DFT results

Compound, Space group, Method, Optical anisotropy Δn, Refr. index, experiment
K2PtCl6-type rubidium hexachlorotellurate, -, "r²SCAN, of the electrons alone, at long wavelengths", 0.000, 1.821, "refractive index 1.867 (powder, at 589 nm, grain immersion in white light)"
monoclinic WMoO6, Pc, "r²SCAN, of the electrons alone, at long wavelengths", 0.375, 2.353, -
Cs2AgLaCl6, Fm-3m, "r²SCAN, of the electrons alone, at long wavelengths", 0.000, 1.730, -
LiBa2SbTe, P-6m2, "r²SCAN, of the electrons alone, at long wavelengths", 0.008, 2.604, -
orthorhombic Ba2ZnSb2, Ibam, "r²SCAN, of the electrons alone, at long wavelengths", 0.359, 3.187, -
Cs2NaGaSb2, Ibam, "r²SCAN, of the electrons alone, at long wavelengths", 0.574, 2.699, -
orthorhombic HfNF, Pmmn, "r²SCAN, of the electrons alone, at long wavelengths", 0.777, 2.242, -
KVCl6, C2/c, "r²SCAN, of the electrons alone, at long wavelengths", 0.221, 2.427, -